DFT results

[r²SCAN+rVV10] In2AlCrTe6 (indium aluminum chromium telluride) in C2/c: calculated minimum vertical gap between the valence and conduction bands = 0.40 eV, calculated electronic band gap Eg with SOC included = 0.27 eV
[HSE06] K12Hg2BiTe5 in R-3m: calculated minimum vertical gap between the valence and conduction bands = 1.85 eV
[r²SCAN+rVV10] Bi6SnSe10 (bismuth tin selenide) in R-3m: calculated minimum vertical gap between the valence and conduction bands = 0.56 eV, calculated electronic band gap Eg with SOC included = 0.00 eV
[HSE06] AgGeTe3 in Cc: calculated minimum vertical gap between the valence and conduction bands = 1.37 eV, calculated electronic band gap Eg with SOC included = 0.95 eV, calculated smallest direct gap including spin–orbit coupling (SOC) = 1.17 eV
[HSE06] Tl3BS4 in C2: calculated minimum vertical gap between the valence and conduction bands = 2.28 eV, calculated electronic band gap Eg with SOC included = 1.78 eV, calculated smallest direct gap including spin–orbit coupling (SOC) = 1.97 eV
[G0W0 from r²SCAN] Tl4PbTe3 in I4/mcm, on the r2SCAN+rVV10 structure: calculated minimum vertical gap between the valence and conduction bands = 0.62 eV; vs observed: band gap = 0.19 eV (tetragonal, single crystal, ellipsometry / UV-vis diffuse reflectance)
[HSE06] RbAs2S4 in P-1: calculated minimum vertical gap between the valence and conduction bands = 2.76 eV, calculated electronic band gap Eg with SOC included = 2.47 eV
[HSE06] Tl3HoEr2Te6 in C2/m (remark: 4f levels left out): calculated minimum vertical gap between the valence and conduction bands = 1.53 eV, calculated electronic band gap Eg with SOC included = 0.83 eV, calculated smallest direct gap including spin–orbit coupling (SOC) = 1.27 eV
[HSE06] Ba2CuZnO4 (barium copper zinc oxide) in P4/mmm: calculated minimum vertical gap between the valence and conduction bands = 2.62 eV
[HSE06] CsRhTe2 (cesium rhodium telluride) in R-3m: calculated minimum vertical gap between the valence and conduction bands = 1.21 eV, calculated electronic band gap Eg with SOC included = 0.85 eV, calculated smallest direct gap including spin–orbit coupling (SOC) = 1.12 eV
[HSE06] CoSbP in Pbca: calculated minimum vertical gap between the valence and conduction bands = 1.10 eV, calculated electronic band gap Eg with SOC included = 0.81 eV, calculated smallest direct gap including spin–orbit coupling (SOC) = 1.09 eV
[HSE06] Mg3ZnTe4 (magnesium zinc telluride) in I-42m: calculated minimum vertical gap between the valence and conduction bands = 2.92 eV, density ρ = 4.13 g/cm3, E_compound − E_competing phases = 10 meV/atom